Computed values

crystal; space group; theory; net magnetization [μB/atom]; expt.
inverse Heusler Fe2CoSi; F-43m, cubic; r²SCAN; 1.31; saturation moment per atom = 1.248 μB (inverse Heusler Xa (Hg2CuTi type))